Ag4Se2Te [P1], (01-1)-oriented surface by r2SCAN+rVV10 -> specific surface energy 0.49 J/m²
Co3CuS8 [R-3] by r²SCAN -> saturation magnetization 0.13 T, spin polarization ratio at the Fermi level 78 %
Ba3TiS5 [I4/mcm] by r2SCAN+rVV10 -> cell volume per atom 27.3 Å³/atom [experiment: volume 27.40 Å³/atom (diffraction)]
BaO6Pb2Sr [Pmc21] by r²SCAN -> EFG V_zz (Ba) -8.21 ×10²¹ V/m², asymmetry parameter η of the Ba EFG tensor 0.78, unsigned quadrupole coupling constant (QCC) of Ba 46.9 MHz, highest nuclear quadrupole resonance frequency of barium 25.7 MHz, EFG V_zz (Sr) -4.82 ×10²¹ V/m², asymmetry parameter η of the Sr EFG tensor 0.14
BiCl6MgRb [P312] by PET-OMAD-S (machine-learned potential) -> lowest optical phonon frequency at Γ (imaginary shown as negative) 29.94 cm⁻¹
MnFe4 [C2/m], +2.4% biaxial strain in the (001) plane by GGA-PBEsol -> maximum first-shell bond length around iron 2.504 Å, ε_⊥ (normal to the (001) plane) -1.405 %
YAG (Y3Al5O12) [Ia-3d], Ru on Y's site by HSE -> (-/2-) charge transition level above the VBM 5.22 eV, (-/2-) charge transition level below the CBM 1.09 eV, (2-/3-) charge transition level above the VBM 6.10 eV, (2-/3-) charge transition level below the CBM 0.20 eV
Cs2H7KMg2 [I4/mmm] by r²SCAN -> in-plane (ab) hole effective mass 0.82 m_e, hole mass parallel to the c-axis 6.0 m_e
InSSiTe2 [C2], external pressure of 1 GPa by PET-OMat-S+D3(BJ) (machine-learned potential) -> cell volume per atom 26.6 Å³/atom
AgCuPd3Sb [Pmma], 2/2 SL by GGA-PBEsol -> DOS near E_F (about ±0.4 eV) 0.404 states/eV per atom, Voigt–Reuss–Hill shear modulus 45.66 GPa, Young's modulus (Voigt–Reuss–Hill average) 124.9 GPa, Voigt-Reuss-Hill Poisson ratio ν_VRH 0.368, polycrystalline longitudinal sound velocity 4.456 km s⁻¹, transverse sound velocity v_t of the polycrystalline aggregate 2.036 km s⁻¹
ω-Zr [P6/mmm] by r²SCAN -> Raman shift Δν̃ of the most intense peak 137 cm⁻¹
zinc-blende PoZn by r2SCAN+rVV10 -> average Zn Bader charge 0.47 e, average Po Bader charge -0.47 e
MnPSe4 [C2/m], at 300 K by r2SCAN+rVV10 -> median velocity of phonons carrying heat along the worst-conducting direction 1.3 km s⁻¹, median phonon lifetime (heat-carrying modes, minimum-κ direction) 58 ps
Ba4Ta2O9(0001) covered by LaB6(111) by r2SCAN+rVV10 -> shortest distance across the interface 2.36 Å, interface dipole barrier 2.89 eV
Pt2SbTe3 [P-3m1] by HSE -> theoretical band gap in the presence of spin-orbit coupling 0.00 eV
PdSe7Ta2 [C2/m] by r2SCAN+rVV10 -> Fermi-level DOS projected onto Pd 4d orbitals (per eV per Pd atom) 0.040, Fermi-level DOS projected onto Ta 5d orbitals (per eV per Ta atom) 0.22, Fermi-level DOS projected onto Se 4p orbitals (per eV per Se atom) 0.063
Al8Mn4U [I4/mmm] by r²SCAN -> shear modulus G 81.1 GPa, modulus of elasticity in tension 192 GPa, transverse contraction ratio 0.18, mass density 5.52 g/cm³, inverse volume compressibility 101 GPa, universal anisotropy index A^U 0.26 [experiment: density 5.6 g/cm³ (ThMn12 type, X-ray density)]
AgNa3Te2 [Ibam] by HSE -> theoretical band-gap energy 2.88 eV
FeMn4 [I4/m], same cell size and shape as FeNi4 by PBEsol+SOC -> total magnetic moment per atom 0.00 Bohr magnetons per atom
La2AuC2 [C2/c] by r²SCAN -> N(E_F) with SOC 0.55 per eV per atom
ScPt2Si3 [C2/m] by r²SCAN -> ratio of absorption cross-section to particle volume for a small sphere suspended in water at wavelengths of 400 to 700 nm 12 μm²/μm³, ratio of absorption cross-section to particle volume for a small sphere suspended in water at wavelengths of 700 to 1350 nm 4.5 μm²/μm³
zirconium-oxygen glass (33.3 at.% Zr and 66.7 at.% O), thallium on the zirconium site (Tl_Zr), averaged over sites by HSE (remark: this method failed its lab check; a learned potential made the glass) -> effective electron–electron correlation energy U (charge state -2) -1.00 eV
GaN covered by Si0.7Ta0.3O1.84N0.2 by r²SCAN (remark: a learned potential made the glass) -> insulator mass density ρ 3.90 g/cm³, electronic dielectric constant of the gate insulator 2.78
Ca3Cu2P4Zn2 [P-3m1], (10-11)-oriented surface, terminated by Ca (out of CaP) over Cu, P (out of CaP) and P by r²SCAN -> mean of the two principal surface stresses (tension positive) -0.4 N/m